Computed values

When tetragonal SrPd2P2 (space group I4/mmm) is calculated with PBEsol, the volume is 17.1 Å³ per atom. Experiment gives SrPd2P2 (I4/mmm) a volume of 17.48 Å³/atom (diffraction).

When orthorhombic BaSi2 (space group Pnma) (under biaxial strain of +2.4% in the (100) plane) is calculated with PBEsol, the volume is 28.9 Å³ per atom. Experimentally, unstrained BaSi2 (Pnma) has a volume of 29.03 Å³/atom (diffraction).

When orthorhombic YZn2Ga (space group Amm2) is calculated with r2SCAN, the volume is 18.2 Å³ per atom.

We ran r2SCAN on K2PaF7 (space group C2/c) and found that its volume is 15.3 Å³ per atom. Measurements on it find a volume of 15.15 Å³/atom (100 K, diffraction).